Experimentally, V2O3 (C2/c) has an ordered moment of 1.2 μB (for V, neutron diffraction). Within HSE, vanadium trioxide (V₂O₃) (No. 1) is found to have a sizes of the largest moments within atomic spheres (V) of 1.50 μB.